DFT results

Crystal & Symmetry & System & Theory & Remark & Result & lab value \\
\hline
Ba$_{2}$SnO$_{4}$ & Pbam, no. 55 & - & HSE06 & - & computed VBM–CBM gap 3.58 eV & - \\
MgAg$_{2}$In & Fm-3m, no. 225 & dilute Ta impurity & r²SCAN & it replaces Ag; with a chemical potential of -0.16 eV for the replaced atom & ΔH$_{sol}$ (elemental solute reference) 1.62 eV & - \\
Sc$_{2}$Al & P6$_{3}$/mmc, no. 194 & - & r²SCAN & - & dω/dP of the highest-frequency phonon 5.7 cm-1/GPa; −d ln ω$_{max}$/d ln V 1.35; minimum mode Grüneisen parameter for frequencies at or above 50 cm-1 -0.2; bulk modulus of elasticity 73 GPa & - \\
zircon-type LuVO$_{4}$ & - & - & PBEsol+DMFT & - & largest long-lived d-shell local moment in the paramagnetic state 0.034 μ_B; largest instantaneous d-shell moment m$_{inst}$ 1.476 μ_B & - \\
anti-bixbyite Mg$_{3}$N$_{2}$ & - & - & DD-r2SCANH & - & computed VBM–CBM gap 3.50 eV & band gap 2.8 eV \\
NaMgPO$_{4}$ & Pnma, no. 62 & - & r²SCAN & - & net spin moment 0.00 μB/atom & - \\
MnAg$_{3}$ & P4/mmm, no. 123 & +2.4% shear strain between [110] and [001] & PBEsol & - & density of electronic states g(E) within roughly 0.4 eV on either side of the Fermi level 0.586 states/eV per atom; maximum local spin moment 4.020 μ_B; E(ε) − E(0) 1.786 meV per atom; shear component of the stress tensor 1.432 GPa & - \\
CeTe & Fm-3m, no. 225 & - & r2SCAN+rVV10 & - & magnetisation μ$_{0M}$ 0.23 T; spin polarization at the Fermi level 48 % & - \\
MnSnCl4 & Pmn21 & - & r2SCAN+U+rVV10 & - & hole effective mass along the c axis 1.3 m_0; m*$_{h}$,b 6.6 m_0; effective hole mass parallel to a 7.3 m_0 & - \\
Ag2CuTaTe4 & P-42m & at 6 GPa & SevenNet-l3i5 (machine-learned potential) & - & average volume per atom 26.2 Å^3/atom & - \\
Rb$_{2}$WO$_{4}$ & C2/m, no. 12 & substitutional Co on the W site (Co$_{W}$) & r2SCAN with HSE06 band edges & - & number of unpaired electrons (q = +1) 2; number of unpaired electrons (q = -2) 5 & - \\
Li$_{2}$Sr$_{2}$Ni$_{15}$(10-11) surface & R-3m, no. 166 & - & r²SCAN & - & surface formation energy 1.50 J m⁻² & - \\
NbRuGe & P-62m, no. 189 & - & r²SCAN & - & principal component of the electric field gradient at the niobium site -3.60 ×10²¹ V/m²; Nb quadrupolar asymmetry parameter η$_{Q}$ 0.08; Nb quadrupolar coupling constant C$_{Q}$ (absolute value) 27.9 MHz; highest zero-field quadrupole resonance frequency of the Nb nuclei 4.64 MHz; principal component of the electric field gradient at the ruthenium site -2.04 ×10²¹ V/m²; Ru quadrupolar asymmetry parameter η$_{Q}$ 0.32 & - \\
HgInTeI & P3m1, no. 156 & -0.8% biaxial strain in the (0001) plane & DD-RSH-CAM & - & computed VBM–CBM gap 1.87 eV & - \\
Cu2HgSnTe2Se2 & C2 & Sb(Sn), in the growth regime where the defect forms most readily & r2SCAN+rVV10 with HSE06 band edges & further charges may be stable & formation energy with the Fermi level at midgap 0.54 eV & - \\
Ba$_{2}$BiCuO$_{6}$ & I4/mmm, no. 139 & - & r²SCAN & - & mass density 7.52 g/cm³ & - \\
RhSn$_{4}$(101) surface & P4/nbm, no. 125 & 8.5 Å film & PBEsol & - & E$_{vac}$ − E$_{F}$ 4.35 eV & - \\
schoenite (K$_{2}$Mg(SO$_{4}$)$_{2}$·6H$_{2}$O) & - & - & r²SCAN & - & Pugh's ratio B/G 2.33; speed of longitudinal sound waves 4.54 km/s; transverse speed of sound 2.37 km/s; Debye-averaged speed of sound 2.65 km/s; Debye temperature θ$_{D}$ 361 K; κ$_{min}$ 1.1 W/mK & - \\
Cs$_{2}$MgGeTe$_{4}$ & I-42m, no. 121 & - & r2SCAN+rVV10 & - & principal component of the electric field gradient at the cesium site 9.59 ×10²¹ V/m²; Cs quadrupolar asymmetry parameter η$_{Q}$ 0.36; Cs quadrupolar coupling constant C$_{Q}$ (absolute value) 0.795 MHz; highest zero-field quadrupole resonance frequency of the Cs nuclei 0.168 MHz; principal component of the electric field gradient at the magnesium site -0.77 ×10²¹ V/m²; Mg quadrupolar asymmetry parameter η$_{Q}$ 0.00 & - \\
Lu$_{2}$Si$_{2}$O$_{7}$ (110) (C2/m)/IrF$_{3}$ (11-20) (R-3c) stack & - & - & r2SCAN+rVV10 & - & work of separation per unit area 2.11 J m⁻²; shortest film–substrate distance 2.03 Å; interface dipole -1.66 eV & - \\
Cu2(HF)2(HF2)F2 & C2/c & - & r2SCAN+U & - & avg. Bader charge (Cu) 1.16 e; avg. Bader charge (H) 0.75 e; avg. Bader charge (F) -0.76 e & - \\
BaMg(CO$_{3}$)$_{2}$ & R-3, no. 148 & substitutional Ni on the Mg site (Ni$_{Mg}$) & r2SCAN with HSE06 band edges & - & (−1/−2) double acceptor level above the valence band 5.08 eV; (−1/−2) double acceptor level below the conduction band 1.17 eV & - \\
Zn$_{3}$TeO$_{6}$ & R3, no. 146 & - & r²SCAN & - & ΔE$_{hull}$ 30 meV per atom; cohesive energy 3.82 eV atom⁻¹; mass density 6.50 g/cm³; formation energy with SOC -1.435 eV atom⁻¹ & - \\
beta-Ga$_{2}$O$_{3}$ & - & O monovacancy (V$_{O}$) & HSE06 & - & metastable (+2/+1) double donor level above the valence band 3.31 eV; metastable (+2/+1) double donor level below the conduction band 0.88 eV; metastable (+1/0) donor level above the valence band 2.20 eV; metastable (+1/0) donor level below the conduction band 1.98 eV & - \\